formula, space group, system, method, remark, result, experiment
PdAu15, "P-6m2, no. 187", -, r2SCAN meta-GGA, -, total DOS at the Fermi energy calculated with SOC 0.33 per eV per atom, -
VFe4Pd, "F-43m, no. 216", on the lattice of NbFe4Pd, r2SCAN meta-GGA, doubtful, lowest optical-branch frequency at the BZ center (negative for an imaginary mode) 99.23 cm⁻¹, -
CaZn3O4, Amm2, holes, r²SCAN + spin-orbit coupling, -, 300 K Seebeck coefficient when doped to 1e+18 carriers per cubic centimeter 680 μV K⁻¹; 300 K Seebeck coefficient when doped to 1e+19 carriers per cubic centimeter 482 μV K⁻¹; 300 K Seebeck coefficient when doped to 1e+20 carriers per cubic centimeter 290 μV K⁻¹; 300 K Seebeck coefficient when doped to 1e+21 carriers per cubic centimeter 126 μV K⁻¹, -
Li2UMo2O10, "P-1, no. 2", -, r2SCAN meta-GGA, -, enthalpy of formation -2.52 eV/atom, "formation enthalpy -3456 kJ/mol (powder, 298 K, HF solution calorimetry)"
CaCu2S2, P-3m1, S vacancy, DD-RSH-CAM, further charges may be stable, transition level ε(2+/0) measured from the VBM 0.73 eV; transition level ε(2+/0) measured down from the CBM 2.22 eV, -
Hf3TiAl8, "R3m, no. 160", -, r2SCAN meta-GGA, -, 450 nm reflectance 59 %; 550 nm reflectance 59 %; 633 nm reflectance 59 %; 650 nm reflectance 59 %, -
RhNi2Te6, P-31m, -, GGA-PBEsol, -, lowest optical-branch frequency at the BZ center (negative for an imaginary mode) 81.39 cm⁻¹, -
SrIn5 (10-10), "P6/mmm, no. 191", 9.0 Å film, GGA-PBEsol, -, work function Φ 3.88 eV, -
Ba2ScWO6, "R-3m, no. 166", -, r²SCAN+U, -, Weiss temperature θW -9.1 K, -
ScMg2Ge, P4/mmm, -, r2SCAN meta-GGA, -, imaginary part of the interband dielectric function at 0.5 eV 19; imaginary part of the interband dielectric function at 0.75 eV 19; imaginary part of the interband dielectric function at 1 eV 19; imaginary part of the interband dielectric function at 1.25 eV 16; imaginary part of the interband dielectric function at 1.5 eV 15; imaginary part of the interband dielectric function at 2 eV 16, -
TaMnCoAl, "F-43m, no. 216", +1.6% biaxial strain in the (110) plane, HSE06 hybrid DFT, -, theoretical band gap 1.32 eV, -
InGa6As4Sb3, Cm, -, r2SCAN meta-GGA, doubtful: the gap is so narrow that the bands may be crossed or inverted, theoretical lowest direct bandgap 0.054 eV, -
LiAcOTe, "P4/nmm, no. 129", -, r²SCAN shifted to the HSE06 gap, -, static refractive index n(0) 2.32; electronic dielectric constant 5.39; 589 nm refractive index 2.44; birefringence in the long-wavelength limit 0.050; Δn(589 nm) 0.064; Abbe number Vd 15, -
NaWN2, P63/mmc, -, r2SCAN meta-GGA, -, theoretical band gap 0.00 eV, -
MnSiO3, P21/c, at 300 K, r²SCAN+U, -, heat-carrier mean free path (median) 20 nm; median group velocity vg of the heat carriers 3.2 km s⁻¹; median heat-carrier lifetime 5.6 ps, -
trirutile LiNbWO6 (100), -, 4.7 Å film, optPBE-vdW, doubtful: it includes the strain energy of another functional's geometry, surface energy 0.85 J/m², -
ZrNbSi2Sb2, "P4mm, no. 99", -, PET-OMat-S (machine-learned potential), without LO-TO splitting, highest-frequency Γ mode without LO–TO splitting 313 cm⁻¹, -
HfCd, "P4/nmm, no. 129", -, r2SCAN meta-GGA, -, number of interstitial electrons per formula unit 0.07, -
Rb2Ag4S3, C2/m, "interstitial Rb, in the growth that favours it most", r²SCAN with HSE06 band edges, -, formation energy for EF in the middle of the band gap 1.99 eV, -
CaLu2O4, "Fd-3m, no. 227", -, r2SCAN meta-GGA, -, theoretical maximum bandgap in the neighbourhood of the Fermi energy 4.239 eV; theoretical HOMO-LUMO energy gap ΔEHL 4.239 eV, -
Cs2CrU2S6, "C2/m, no. 12", -, r²SCAN+rVV10, -, Cr-projected spin moment magnitude from a calculation with spin-orbit coupling 3.36 Bohr magnetons; U-projected spin moment magnitude from a calculation with spin-orbit coupling 1.85 Bohr magnetons; net spin magnetic moment including spin–orbit interaction 7.77 μB per formula unit, -
Ca3Ni8Pt, "R-3m, no. 166", -, r2SCAN meta-GGA, -, Ni-projected spin moment magnitude from a calculation with spin-orbit coupling 0.51 Bohr magnetons; net spin magnetic moment including spin–orbit interaction 3.40 μB per formula unit, -
MAB phase manganese aluminum boride (010), -, "top layer Mn, then B", r2SCAN meta-GGA, -, work function Φ 3.65 eV, -
Na2Li(NH2)3, "P42/m, no. 84", Li_i, HSE06 hybrid DFT, -, transition level ε(+/0) measured from the VBM 3.96 eV; transition level ε(+/0) measured down from the CBM 0.03 eV, -